DFT results

formula, symmetry, case, functional, result, expt.
Zr2GaLu3F20, No. 5, -, r²SCAN, magnetic moment 0.00 μB per atom, -
Be10W2C7, No. 166, -, r²SCAN+rVV10, magnetic moment 0.00 μB per atom, -
shandite-type Ni3Sn2S2, R-3m, +1.5% biaxial strain in the (0001) plane, GGA-PBEsol, phonon-limited resistivity at 300 K 48.3 μΩ cm, "unstrained Ni3Sn2S2 (R-3m): resistivity 40 μΩ cm (polycrystal, 98% dense, 300 K, Linseis LSR3-800)"
B2 rubidium bromide, -, keeping the CsBr lattice, LAK, calculated band gap 4.34 eV, unstrained RbBr (Fm-3m): band gap 7.7 eV (single crystal)
tungsten disulfide, No. 12, -, GGA-PBE, volume 22.1 Å³ per atom, WS2 (R3m): volume 17.74 Å³/atom (diffraction)
SnRu4MnMo2, No. 123, -, r²SCAN, density 10.71 g/cm³; cohesive energy 5.41 eV/atom; states at Fermi level 0.75 per eV per atom, -
alpha-titanium, No. 194, biaxially strained by -0.8% in the (0001) plane, GGA-PBEsol, lowest optical phonon at the zone centre (negative if imaginary) 125.2 cm⁻¹; resistivity from phonons at 300 K (in the basal plane) 46.95 μΩ cm; resistivity from phonons at 300 K (along c) 43.55 μΩ cm; electron-phonon coupling constant λ 0.557; electrons' mean free path at 300 K 2.830 nm, "unstrained Ti (P63/mmc): resistivity 48 μΩ cm (single crystal, along c, 273 K), electron–phonon coupling constant 0.38 (by McMillan's formula, from Tc and Debye temperature, mu* = 0.13); unstrained Ti (hexagonal, P63/mmc): resistivity 45.4 μΩ cm (single crystal, in the basal plane, 298 K)"
NiGe2Se4, No. 10, -, r²SCAN+rVV10, formation energy -0.29 eV per atom, -
Ca2AuAs, Fm-3m, -1.5% biaxial strain in the (110) plane, CHGNet 0.3.0 (machine-learned potential), lowest optical phonon at the zone centre (negative if imaginary) 25.91 cm⁻¹, -
Co3FeSc2P2, No. 38, -, GGA-PBE, density 5.90 g/cm³; energy above competing phases 72 meV/atom; cohesive energy 5.21 eV/atom; states at Fermi level 0.56 per eV per atom, -
"Li–O defect in Ga18In18N36 (thickness 400 nm, doping 1e17 cm⁻³)", -, -, VASP (HSE06 on PBE+U geometries), level above the valence edge 0.7201 eV; log10 of the SRH lifetime -9.52 s; open-circuit voltage 1.11 V, -
delta-GaSe, P63mc, "sheet, 2 layers", PBE+D3(BJ), cleavage energy 0.30 J/m², -
KF, Fm-3m, "(001) surface, 5.3 Å film", WC, surface electron affinity 0.76 eV, -
Na2KBN2, No. 139, -, r²SCAN, volume 15.2 Å³ per atom, -
AlMnPt2, No. 123, -, r²SCAN, magnetic moment 0.00 μB per atom, -
Ni2LiF5, No. 2, -, GGA-PBE, density 4.07 g/cm³; energy above competing phases 22 meV/atom; cohesive energy 4.11 eV/atom, -